compound; symmetry; system; method; remark; result; expt.
Ag2Al2SeS3; C2, #5; hydrogen interstitial; r²SCAN with HSE06 band edges; -; "E(+1/-1) - E_VBM 1.81 eV; E_CBM - E(+1/-1) 1.11 eV"; -
RbPdF6; R-3m, #166; -; SevenNet-l3i5 (machine-learned potential); -; "GH 5.29 GPa; polycrystalline Young's modulus (Hill) 14.26 GPa; second-order elastic constant C11 30.38 GPa; second-order elastic constant C12 14.94 GPa; second-order elastic constant C13 5.00 GPa; second-order elastic constant C33 31.06 GPa"; -
Rh3Pt; Pm-3m, #221; -; r2SCAN meta-GGA; -; "imaginary part of the dielectric constant due to interband transitions at 3 eV 15; imaginary part of the dielectric constant due to interband transitions at 5 eV 3.7"; -
CaZr2Ir2(101) surface; I4/mmm, #139; -; r2SCAN meta-GGA; -; surface energy γ 1.5 J m-2; -
CaGa2Al2; P4/nmm, #129; -; DFT-LDA; -; V/N 19 Å^3/atom; CaGa2Al2 (I4/mmm): volume = 20.16 Å³/atom (diffraction)
Fe7Ir; Im-3m, #229; -; r2SCAN meta-GGA; -; "high-frequency edge of the phonon DOS 316 1/cm; phonon band center 210 1/cm; Debye temperature from the mean phonon frequency 403 K; largest phonon band gap 0 1/cm; ZPE 39.1 meV atom⁻¹; constant-volume specific heat capacity at 298 K 0.312 kJ/(kg K)"; -
Tl2CeNpO6; Fm-3m, #225; -; r²SCAN shifted to the HSE06 gap; -; "static index of refraction (electronic only) 2.44; high-frequency dielectric constant 5.97; RI at 589 nm 2.60; energy at which direct absorption first reaches 1 per micrometre 2.59 eV; calculated E_onset − Eg 0.06 eV; energy at which direct absorption first reaches 10 per micrometre 3.47 eV"; -
SbCl5; P63/mmc; -; r²SCAN+rVV10; -; calculated VBM–CBM gap 1.9 eV; -
PrAuSn; P6_3mc, #186; CB electrons; r²SCAN+SOC; The undoped crystal's own electrons and holes change the coefficient by 10 μV/K or more up to 10²¹ per cm³ at 300 K, up to 10²¹ at 600 K and up to 10²¹ at 900 K, and the second set's often at heavier doping and lower temperature too. Those values hang on the overlap, and on giving electrons and holes the same relaxation time. r2SCAN can close a real gap. In the DFT code and without spin-orbit coupling, HSE06 gives these bands no gap; "Seebeck coefficient (1e+18 cm⁻³ doping, 900 K) -20 μV/K; Seebeck coefficient (1e+19 cm⁻³ doping, 900 K) -21 μV/K; Seebeck coefficient (1e+20 cm⁻³ doping, 900 K) -27 μV/K; Seebeck coefficient (1e+21 cm⁻³ doping, 900 K) -60 μV/K"; -
Mn7Al6B28; P6/m, #175; -; r2SCAN meta-GGA; -; "maximum local magnetic moment 3.47 μB; magnetisation μ0M 0.00 T; unsigned degree of spin polarisation at EF 0.00 %; energy gain of the FM state over the most stable alternative spin configuration -24 meV per magnetic atom"; -
Sc2MgSi2(100) surface; P4/mbm, #127; a half layer of Mg termination above Si; r2SCAN meta-GGA; -; outward shift δz of outer Mg atoms with respect to mid-slab 0.00 Å; -
LaAuO2; Pnnm, #58; -; HSE06 hybrid DFT; -; V/N 17 Å^3/atom; -